Simulation summary

Compound & Symmetry & System & Theory & Remark & Result & expt. \\
\hline
Ga3LaO7Sr & Cmm2, no. 35 & electrons in the conduction band & HSE06+SOC & - & Seebeck coefficient α for a doping density of 1e+18/cm³ at 900 K -519 μV K⁻¹; Seebeck coefficient α for a doping density of 1e+19/cm³ at 900 K -322 μV K⁻¹; Seebeck coefficient α for a doping density of 1e+20/cm³ at 900 K -144 μV K⁻¹ & - \\
CuLuS3Sr & Cmcm, no. 63 & positive charge carriers (holes) & r2SCAN+SOC & - & maximum power factor per unit relaxation time (PF/τ) for Seebeck magnitudes ≥ 100 μV/K at 300 K 9.3 ×10¹⁰ W/(m K² s) & - \\
Ba3O6PtZn & R-3c, no. 167 & V_Zn defect, defect formation energy minimized over growth conditions & r2SCAN with HSE06 band edges & further charges may be stable & defect formation energy of the +1 charge state for EF at the valence band edge 2.72 eV; defect formation energy of the 0 charge state for EF at the valence band edge 1.75 eV; defect formation energy of the -1 charge state for EF at the valence band edge 2.81 eV; defect formation energy of the -2 charge state for EF at the valence band edge 4.24 eV & - \\
AuIr5Y6 & Cmmm, no. 65 & - & r²SCAN & - & magnetic polarization J 0.037 T; spin polarisation at the Fermi level -4 % & - \\
Cs2MoOBr5 & I4mm & -1.5% biaxial strain in the (001) plane & PBEsol & - & lowest zone-center optical phonon frequency (negative if imaginary) 10.08 1/cm & - \\
HfO6Si2 & C2/c, no. 15 & - & HSE06, of the electrons alone, at long wavelengths & - & optical birefringence 0.044; real part of the refractive index 1.680 & - \\
Rb2CrCl5·H2O & Pnma, no. 62 & - & r2SCAN+U & - & conduction-band density-of-states effective mass 5.2 mₑ; effective density of states at the conduction band edge at 300 K 3e+20 per cm³; energy difference from the first conduction band to the next with the same spin 0.00 eV; effective mass (holes) 8.8 mₑ; density of states effective mass of holes 7.9 mₑ; hole effective density of states (Nv) at 300 K 5.6e+20 per cm³ & - \\
C12H10Br2O6 & P2_1/c, no. 14 & - & r2SCAN+rVV10 & - & energy above the hull (EAH) 297 meV/atom; atomization energy per atom 4.87 eV/atom; mass density 2.01 g/cm³ & - \\
HgMgS2 & I-42d, no. 122 & neutral S_i defect, 40-atom supercell, elemental reference states & r²SCAN & - & ΔEf 1.17 eV & - \\
gurimite (Ba3O8V2) & - & ε_biax = -1.5% in the (0001) plane, all other strains zero & r2SCAN+SOC & - & E_strain 3.875 meV/atom; average in-plane normal stress (+ tensile, − compressive) -2.706 GPa & - \\
Ge3S2Se2Sn & R3m, no. 160 & -0.5% (0001) biaxial strain & r²SCAN & doubtful: it relaxed to a cell whose proportions differ from the given one's by over 8% & calculated smallest direct gap 0.553 eV & - \\
O4TiZn2 & Fd-3m, no. 227 & - & r²SCAN & - & V/N 10.7 Å^3/atom & O4TiZn2 (P4322): volume 10.81 Å³/atom (diffraction) \\
a-Al42.86N14.29O42.86 & - & Cl_N defect, site average at EF = Ev, μ values from the Cl2 and N2 molecules & HSE06 & this method failed its lab check in oxides; a learned potential made the glass & formation energy for q = +2 -3.58 eV & - \\
NaIn2UBr8 & P2/m & - & r2SCAN+rVV10 & - & V/N 33.2 Å^3/atom & - \\
AsBiMgO5 & P-1, no. 2 & - & r2SCAN shifted to the HSE06 gap+SOC & - & optical absorption edge at 1 μm⁻¹ (direct transitions only) 4.71 eV; calculated offset of the absorption onset above the band gap 0.14 eV; optical absorption edge at 10 μm⁻¹ (direct transitions only) 5.03 eV; direct-transition absorption coefficient α(589 nm) 0.00 per μm; η_max of an ideal 0.5 μm thick solar cell (direct transitions only) 0.0 % & - \\
Ca2MnO3 & Immm, no. 71 & - & r2SCAN+U & - & energy above the hull (EAH) 21 meV/atom; mass density 3.96 g/cm³ & - \\
NbRu2Ti & P4/mmm, no. 123 & - & r²SCAN & - & L* 81; CIELAB a* (+ red, − green) 0.00; yellowness (b*) -3; C* value in CIELAB color space 3 & - \\
LiSr3IrO6 & C2/c & - & r²SCAN & - & V/N 13.6 Å^3/atom & - \\
Ag2SbTe & P-6m2, no. 187 & - & PBEsol & - & bulk modulus K 79 GPa & - \\
(CH8N5)(C4N5) & P2_1, no. 4 & - & r²SCAN & - & V/N 10.5 Å^3/atom & volume 10.50 Å³/atom (200 K, diffraction) \\
Sr2IrN & P4/mmm & 193Ir Mössbauer spectrum & r2SCAN+rVV10 & - & isomer shift (IS) at the Ir site relative to Ir metal 1.72 mm/s & - \\
Sc2O2S & P63/mmc & at 600 K & r²SCAN & - & 50% quantile of the κL-weighted phonon frequency distribution for a 100 nm grain size 157 1/cm; 90% quantile of the κL-weighted phonon frequency distribution for a 100 nm grain size 317 1/cm & - \\
Al & Fm-3m & - & HSE06 & - & calculated E_gap 0.00 eV & band gap 0 eV (a metal, no gap) \\
AlPtTi & P6_3/mmc, no. 194 & - & r²SCAN & - & calculated E_gap 0.00 eV & - \\